{"compound": "rhombohedral GaSiP", "space_group": "R3m, rhombohedral", "method": "PBEsol", "entropy at 298.15 K [J/(mol K)]": 71.43}
{"compound": "MgHgO2", "space_group": "R-3m", "method": "r2SCAN", "entropy at 298.15 K [J/(mol K)]": 90.52}
{"compound": "rhombohedral ordered Mg2Si0.5Ge0.5", "space_group": "R-3m, rhombohedral", "method": "r2SCAN", "entropy at 298.15 K [J/(mol K)]": 80.19}
{"compound": "TiTe", "space_group": "P-6m2", "method": "PBEsol", "entropy at 298.15 K [J/(mol K)]": 62.48}
{"compound": "trigonal ordered GaAs0.5Sb0.5", "space_group": "P3m1, trigonal", "method": "PET-OMAD-S (machine-learned potential)", "entropy at 298.15 K [J/(mol K)]": 73.84}
{"compound": "CuAl2-type NiTa2", "method": "PET-OMAD-S (machine-learned potential)", "entropy at 298.15 K [J/(mol K)]": 108.09}
{"compound": "tetragonal Sc3LuN4", "space_group": "P4/mmm, tetragonal", "method": "PET-OMAD-S (machine-learned potential)", "entropy at 298.15 K [J/(mol K)]": 138.48}
{"compound": "trigonal AlSiCN", "space_group": "P3m1, trigonal", "method": "r2SCAN", "entropy at 298.15 K [J/(mol K)]": 36.440}
{"compound": "tetragonal potassium tetrachloroplatinate(II) (K2PtCl4)", "space_group": "P4/mmm, tetragonal", "method": "PBEsol", "entropy at 298.15 K [J/(mol K)]": 277.06}
{"compound": "T2-Al2MgC2", "method": "PET-OMAD-S (machine-learned potential)", "entropy at 298.15 K [J/(mol K)]": 72.15}
{"compound": "trigonal GaB2NSb2", "space_group": "P3m1, trigonal", "method": "PET-OMAD-S (machine-learned potential)", "entropy at 298.15 K [J/(mol K)]": 129.48}
{"compound": "trigonal Sn2PbTe3", "space_group": "P-3m1, trigonal", "method": "PBEsol", "entropy at 298.15 K [J/(mol K)]": 310.14}
{"compound": "rhombohedral copper indium sulfide (CuInS2)", "space_group": "R3m, rhombohedral", "method": "PBEsol", "entropy at 298.15 K [J/(mol K)]": 134.64}
{"compound": "tetragonal ordered Ta0.5Nb0.5Mo", "space_group": "P4/mmm, tetragonal", "method": "PET-OMAD-S (machine-learned potential)", "entropy at 298.15 K [J/(mol K)]": 63.94}
{"compound": "hexagonal AuCaP", "space_group": "P6_3/mmc, hexagonal", "method": "PET-OMAD-S (machine-learned potential)", "entropy at 298.15 K [J/(mol K)]": 110.16}
{"compound": "LaTeF", "space_group": "P4/nmm", "method": "PBEsol", "entropy at 298.15 K [J/(mol K)]": 111.57}
{"compound": "trigonal TaZrN2", "space_group": "P-3m1, trigonal", "method": "PBEsol", "entropy at 298.15 K [J/(mol K)]": 81.72}
{"compound": "RbCl", "space_group": "R3m", "method": "PET-OMAD-S (machine-learned potential)", "entropy at 298.15 K [J/(mol K)]": 96.22, "lab value": "RbCl (Fm-3m): standard entropy 95.9 J/(mol K) (298.15 K, evaluated compilation)"}
{"compound": "trigonal ordered CdSe0.5Te0.5", "space_group": "P3m1, trigonal", "method": "PET-OMAD-S (machine-learned potential)", "entropy at 298.15 K [J/(mol K)]": 91.58}
{"compound": "tetragonal zirconium dioxide (ZrO2)", "system": "under an applied pressure of 10 GPa", "method": "PBEsol", "entropy at 298.15 K [J/(mol K)]": 49.80, "lab value": "ZrO2 (monoclinic, P21/c) at ambient pressure: standard entropy 50.6 J/(mol K) (298 K)"}
{"compound": "tetragonal Al2SrTe4", "space_group": "I422, tetragonal", "method": "r2SCAN", "entropy at 298.15 K [J/(mol K)]": 286.09}
{"compound": "hexagonal Os2B3", "space_group": "P6_3/mmc, hexagonal", "method": "PBEsol", "entropy at 298.15 K [J/(mol K)]": 77.75}
{"compound": "tetragonal AlHfC2", "space_group": "P4/mmm, tetragonal", "method": "r2SCAN", "entropy at 298.15 K [J/(mol K)]": 82.16}
{"compound": "trigonal Ir2Ni", "space_group": "P-3m1, trigonal", "method": "r2SCAN", "entropy at 298.15 K [J/(mol K)]": 103.35}